formula & symmetry & case & method & remark & cell volume per atom [Å^3/atom] & measured \\
\hline
ZrRuCuZn & Pmmm & - & DFT (PBEsol) & - & 14.7 & - \\
MgHgO$_2$ & R$\bar{3}$m & uniaxial strain ε = +2.4% along [0001] & vdW-DF-C09 & - & 13.6 & - \\
Lu$_3$Os$_4$Si$_{13}$ & Pm$\bar{3}$n & - & DFT (r2SCAN) & - & 16.6 & - \\
Y$_3$Au$_4$In$_2$ & Amm2 & - & DFT (r2SCAN) & - & 22.3 & - \\
La2CuN & Cmcm & - & DFT (r2SCAN) & - & 21.4 & - \\
Y$_3$GeSe$_2$ & Immm & - & r2SCAN+rVV10 & - & 24.3 & - \\
(NH$_4$)$_2$PO$_2$NH$_2$S & P$\bar{1}$ & - & r2SCAN+rVV10 & - & 9.3 & volume = 9.70 Å³/atom (diffraction) \\
cubic TiS$_2$ & Fd$\bar{3}$m & -2% isotropic strain within the (110) plane & GFN1-xTB (tight binding) & - & 18.3 & unstrained TiS2 (C2/m): volume = 39.12 Å³/atom (diffraction) \\
HfTiBr$_6$ & P$\bar{3}$1m & +4.5% isotropic strain within the (11$\bar{2}$0) plane & rev-vdW-DF2 & doubtful & 31.2 & - \\
Ni4Ru2WNbSi10 & C2 & - & DFT (r2SCAN) & - & 14.3 & - \\
Na$_3$MoBr$_7$ & Cm & - & r2SCAN+U+rVV10 & - & 32.8 & - \\
Ta$_2$C & R$\bar{3}$m & - & r2SCAN+D4 & - & 13.9 & Ta2C (P-3m1): volume = 13.77 Å³/atom (293 K, diffraction) \\
LiAgAlGaS$_4$ & I$\bar{4}$ & - & PET-OMat-S (machine-learned potential) & - & 20.9 & - \\
ZnGe$_{12}$Si$_{16}$P$_3$ & P1 & - & DFT (r2SCAN) & - & 20.9 & - \\
Ca$_3$ScAu$_4$ & P4/mmm & -3% isotropic strain within the (001) plane & PET-MAD-S 1.6 (machine-learned potential) & - & 21.8 & - \\
In$_3$AlPAs$_3$ & R3m & uniaxial strain ε = +1.5% along [1$\bar{1}$00] & DFT (r2SCAN) & - & 26.5 & - \\
MgSiF$_6$ & R$\bar{3}$ & - & r2SCAN+D4+SOC & - & 11.0 & - \\
Co$_3$Cu$_4$ & R3m & - & PET-OMat-S (machine-learned potential) & - & 11.4 & - \\
NpNi$_2$Ge$_2$ & I4/mmm & - & DFT (PBEsol) & not the ground state & 15.6 & - \\
ZrTa2NbN4 & P-6m2 & - & r2SCAN+D3(BJ) & - & 10.8 & - \\
MnFe$_2$Ga$_3$ & Cmmm & - & r2SCAN+rVV10 & - & 13.1 & - \\
Pt$_{0.95}$Mo$_{0.05}$Se$_2$ & P$\bar{3}$m1 & random substitutional alloy & r2SCAN+rVV10 & - & 21.0 & - \\
TmYCr2O8 & F222 & - & r2SCAN+U & - & 12.9 & - \\
AgTlTe & P$\bar{6}$m2 & - & DFT (r2SCAN) & - & 31.0 & AgTlTe (Pnma): volume = 27.44 Å³/atom (diffraction) \\
Mo$_{12}$Fe$_{12}$C$_5$ & F$\bar{4}$3m & - & DFT (PBEsol) & - & 11.3 & - \\
ScRu$_2$Sb$_2$ & I4/mmm & - & DFT (PBEsol) & - & 20.0 & - \\
Hf3TiO8 & C2/m & -0.8% biaxial strain in the (001) plane & r2SCAN+D3(BJ) & - & 11.9 & - \\
Th2OsBr2 & R-3m & - & r2SCAN+rVV10 & - & 30.0 & - \\
Fr$_3$RbCu$_4$ & Pmmm & - & DFT (PBEsol) & - & 35.9 & - \\
Fe$_2$CoGe & F$\bar{4}$3m & uniaxial strain ε = -1% along [001] & DFT (PBEsol) & - & 11.1 & - \\
Cu$_3$NbS$_3$Se & R3m & - & PET-MAD-S 1.6 (machine-learned potential) & - & 21.2 & - \\
NaBeSb & P-6m2 & - & DFT (PBEsol) & - & 23.3 & NaBeSb (P63/mmc): volume = 23.10 Å³/atom (diffraction) \\